DFT results

- C9H8F7NSi (space group P-1): r2SCAN+rVV10 mean atomic volume 10.2 Å³ per atom
- Zn3PtSn8 (space group Pm-3m): SevenNet-l3i5 (machine-learned potential) mean atomic volume 25.4 Å³ per atom
- Ca3Ag2Au9 (space group Immm, no. 71): r2SCAN mean atomic volume 21.1 Å³ per atom
- alpha-Al4SiC4: r2SCAN mean atomic volume 11.2 Å³ per atom; vs expt.: volume 11.20 Å³/atom (298 K, diffraction)